DFT results

As measured, unstrained SnS2 (P-3m1) has a smallest direct gap of 2.88 eV (optical measurement). At the PBE0@PBE level, berndtite (tin(IV) sulfide) (space group P-3m1, trigonal) (+1% (0001) biaxial strain) shows a calculated minimum vertical band gap of 2.961 eV.
According to GFN1-xTB (tight binding), SnSi2 (space group I-4m2) (-0.8% biaxial strain in the (110) plane) has a wavenumber of the lowest-lying optical phonon at the Brillouin zone centre (negative if imaginary) of 32.13 cm^-1.
According to r²SCAN, BiPt2Pd6Gd (space group Amm2, orthorhombic) has an atomic volume of 16.9 Å³/atom.
At the r²SCAN level, MoTaC (space group P31m, trigonal) shows an atomic volume of 13.1 Å³/atom.
According to r²SCAN+rVV10, ordered ZnS0.5Se0.5 (space group P-4m2, tetragonal) (biaxially strained by -3% in the (001) plane, cell otherwise fixed) has an energy difference ΔE with respect to the unstrained lattice of 20.57 meV/atom and an average in-plane stress (tensile positive) of -5.626 GPa.
According to r²SCAN, LuHfTaO6 (space group Pna21) has a ΔE_f of -3.59 eV per atom.
According to SevenNet-0 (machine-learned potential), Nb2AgNaO6 (space group R3, rhombohedral) has a K_0 of 107 GPa.
At the r²SCAN level, ZnRa2TeO6 (space group Fm-3m, cubic) (remark: without LO-TO splitting) shows a top zone-centre optical mode of 657 cm^-1.
According to PBE0@PBE, Rb2TaNbO6 (space group P4/mmm) has a calculated E_gap of 4.14 eV.
At the GGA-PBEsol level, β-sodium disulfide (+3% (11-20) biaxial strain) (remark: doubtful) shows a static relative permittivity of 8.3.
According to r²SCAN, HgBaO2 (space group R-3m, rhombohedral) (-1.5% (0001) biaxial strain) has a strain perpendicular to the (0001) plane of 0.972 %.
At the GGA-PBE level, EuRh2Be2 (space group I4/mmm) shows a net magnetic moment μ of 0.00 μB per atom.
According to r²SCAN, Nb2BiNaS4 (space group R-3m, rhombohedral) (wavelength: 633, thickness: 10) has a smallest principal value of ħω_p of 0.83 eV, an energy width ΔE of the transparent range above the lowest plasmon resonance of 0.00 eV, a reflectance at 633 nm of 43 %, a localised surface plasmon Q factor (−ε_1/ε_2) for 633 nm light of 0.00, a CIELAB lightness of 69 and a CIELAB a* of 5.
At the r²SCAN+rVV10 level, CsCrSbAs (space group I4/mmm) (remark: the magnetic order is undecided) shows a highest magnetic moment on any atom of 3.35 μ_B, a saturation magnetic polarisation J_s of 0.32 T, an abs((N_↑ − N_↓)/(N_↑ + N_↓)) at E_F of 52 % and an E(lowest non-FM order) − E(FM) of 0.0 meV per magnetic atom.
At the r²SCAN+rVV10 level, YSe2S (space group Cmcm, orthorhombic) shows an atomic volume of 21.9 Å³/atom.
At the GGA-PBE level, rhombohedral potassium hexafluoroarsenate (under uniaxial strain of +1.5% in the [11-20] direction) shows a static relative permittivity of 7.2.